DFT results

compound; space group; case; theory; result; observed
Mg2BaSbAs; C2/m; -; PET-OMAD-S (machine-learned potential); "directionally averaged linear coefficient of thermal expansion (CTE) at 300 K 14.78 ppm/K; mode-averaged Grüneisen parameter at T = 300 K 1.338; heat capacity at 300 K under constant pressure 120.85 J/(mol K); entropy at 298.15 K 187.45 J/(mol K)"; -
Cu5Te2Br; Pnma; -; a learned potential, quasi-harmonic to first order, at constant pressure, on a structure that the potential relaxed and DFT didn't; heat capacity at constant pressure at 300 K by a learned potential 196.8 J/(mol K); -
Dy2Tl5In; I4/mmm; -; PBEsol, quasi-harmonic to first order, at constant pressure, with the electrons' part, if any; Cp at 300 K (PBEsol) 208.0 J/(mol K); -
elpasolite-type FeLiK2F6; -; -; PBEsol, quasi-harmonic to first order, at constant pressure, with the electrons' part, if any; Cp at 300 K (PBEsol) 236 J/(mol K); -
Al2InN3; P3m1; -; GGA-PBEsol; "min. optical phonon freq. at Γ (imag. as negative) 105.2 1/cm; directionally averaged linear coefficient of thermal expansion (CTE) at 300 K 3.447 ppm/K; basal-plane linear expansion coefficient α⊥ at 300 K 3.848 ppm/K; CTE ∥ c at 300 K 2.644 ppm/K; mode-averaged Grüneisen parameter at T = 300 K 0.762; heat capacity at 300 K under constant pressure 102.48 J/(mol K)"; -
KI; Fm-3m; at 1 GPa; PET-OMAD-S (machine-learned potential); "directionally averaged linear coefficient of thermal expansion (CTE) at 300 K 31.89 ppm/K; mode-averaged Grüneisen parameter at T = 300 K 1.605; heat capacity at 300 K under constant pressure 51.40 J/(mol K); entropy at 298.15 K 103.54 J/(mol K)"; KI (Fm-3m) at ambient pressure: linear thermal expansion coefficient = 37.9 10⁻⁶/K (295 K, compiled room-temperature measurements), Grüneisen parameter = 1.58 (expansion), heat capacity = 52.9 J/(mol K) (298 K), standard entropy = 106.3 J/(mol K) (298.15 K)
PdLaGe2; Cmcm; -; PBEsol, quasi-harmonic to first order, at constant pressure; Cp at 300 K (PBEsol) 98.8 J/(mol K); -
NbBaO2N; P4mm; -; a learned potential, harmonic, at constant volume, on a structure that the potential relaxed and DFT didn't; MLIP harmonic CV(298 K) 99.0 J/(mol K); -
Ir2RbP2; I4/mmm; element: Ir; r2SCAN, harmonic; "first phonon band gap edge ratio from r2SCAN (upper/lower, 1 when there is no gap) 1.66; phonon zero-point energy computed with the r2SCAN functional 37.1 meV atom⁻¹; S_vib(298 K, r2SCAN) 163.5 J/(mol K); mean vibration frequency of iridium atoms with the r²SCAN meta-GGA 139 1/cm; mean force constant of Ir (r2SCAN) 284 N/m; r2SCAN rms vibrational amplitude of Ir per Cartesian direction at 0 K 0.0294 Å"; -
InGa2P3; P3m1; -; PET-OMAD-S (machine-learned potential); "min. optical phonon freq. at Γ (imag. as negative) 50.24 1/cm; directionally averaged linear coefficient of thermal expansion (CTE) at 300 K 3.942 ppm/K; basal-plane linear expansion coefficient α⊥ at 300 K 3.574 ppm/K; CTE ∥ c at 300 K 4.677 ppm/K; mode-averaged Grüneisen parameter at T = 300 K 0.503; heat capacity at 300 K under constant pressure 133.74 J/(mol K)"; -
BaAlGeH; P3m1; -; GGA-PBEsol; "directionally averaged linear coefficient of thermal expansion (CTE) at 300 K 12.56 ppm/K; mode-averaged Grüneisen parameter at T = 300 K 1.182; heat capacity at 300 K under constant pressure 76.56 J/(mol K); entropy at 298.15 K 108.48 J/(mol K)"; -
chalcopyrite GaAgSe2; -; -; PET-OMAD-S (machine-learned potential); "min. optical phonon freq. at Γ (imag. as negative) 22.87 1/cm; directionally averaged linear coefficient of thermal expansion (CTE) at 300 K 7.095 ppm/K; mode-averaged Grüneisen parameter at T = 300 K 0.739; heat capacity at 300 K under constant pressure 95.80 J/(mol K); entropy at 298.15 K 164.96 J/(mol K)"; linear thermal expansion coefficient = 6.5 10⁻⁶/K (chalcopyrite, 301 K, average over axes, X-ray powder diffraction), standard entropy = 159.6 J/(mol K) (298 K, EMF)
KTeOF3; P42/n; -; r2SCAN, quasi-harmonic to first order, at constant pressure, with the electrons' part, if any; CP (r²SCAN, T = 300 K) 132.6 J/(mol K); -
Pd; -; -; GGA-PBEsol; "directionally averaged linear coefficient of thermal expansion (CTE) at 300 K 10.30 ppm/K; mode-averaged Grüneisen parameter at T = 300 K 2.210; heat capacity at 300 K under constant pressure 25.60 J/(mol K); entropy at 298.15 K 35.88 J/(mol K)"; linear thermal expansion coefficient = 11.6 10⁻⁶/K (fcc, 293 to 373 K), Grüneisen parameter = 2.23 (fcc, 298 K, from expansion, compressibility and heat capacity), heat capacity = 26 J/(mol K) (300 K), standard entropy = 9.06 cal/(mol K) (fcc)
GaIn2P3; I-4m2; -; PET-OMAD-S (machine-learned potential); "min. optical phonon freq. at Γ (imag. as negative) 63.00 1/cm; directionally averaged linear coefficient of thermal expansion (CTE) at 300 K 4.275 ppm/K; mode-averaged Grüneisen parameter at T = 300 K 0.561; heat capacity at 300 K under constant pressure 135.00 J/(mol K); entropy at 298.15 K 184.80 J/(mol K)"; -
RhLi2O3; C2/m; double counting: following, kelvin: 600; PBEsol+DMFT at 600 K; "DMFT magnetic-ion character of the band-edge states (lesser of the two edge values, 0 if there is no gap or a broad band defines it) 0.0 %; electronic heat capacity coefficient by DMFT 30.6 mJ/(mol K²)"; -